Calculated properties

Calculations on Cs3ReN3 (C2/m) with HSE06 yield a computed bandgap of 1.82 eV. With HSE06, we obtain for SD-Li2PO2N a computed bandgap of 7.66 eV. With r2SCAN, we obtain for BaSeO4 (I41/a) a computed bandgap of 4.71 eV. With PBEsol, we obtain for GaAlS3 (R-3) a computed bandgap of 1.63 eV. With r2SCAN+rVV10, we obtain for Sr2Cu6P5 (I4/mmm) a computed bandgap of 0.00 eV. With PBE+D3(BJ), we obtain for cristobalite-type BAsO4 (+0.5% biaxial strain in the (001) plane) a computed bandgap of 4.34 eV. With HSEsol, we obtain for delafossite CuAlO2 (R-3m) a computed bandgap of 3.50 eV. Calculations on IrPtP2F2 (P3m1) (at 1.5 GPa) with LDA (VWN) yield a computed bandgap of 0.00 eV. With r2SCAN+U, we obtain for Li7Fe2O9 (P1) a computed bandgap of 0.58 eV. With PBEsol, we obtain for Cd2GeS4 (I-42m) a computed bandgap of 1.91 eV. With HSE06, we obtain for Y2O2S (P63/mmc) a computed bandgap of 4.01 eV. When Y2O2S (P-3m1) is measured, the band gap is 4.8 eV. Calculations on Sn2S3Se (P3m1) (-2.4% biaxial strain in the (0001) plane) with HSE06@PBE yield a computed bandgap of 1.04 eV. Calculations on TaNb (Pm-3m) with r2SCAN yield a computed bandgap of 0.00 eV. Calculations on Cu3TaTe4 (P-43m) with HSEsol yield a computed bandgap of 1.76 eV. Calculations on Mg3PbSe4 (P-43m) with rev-vdW-DF2 yield a computed bandgap of 1.15 eV. Calculations on the (100) surface of CdZn2S2Se (Imm2) (3.9 Å film) with PBEsol yield a computed bandgap of 2.32 eV.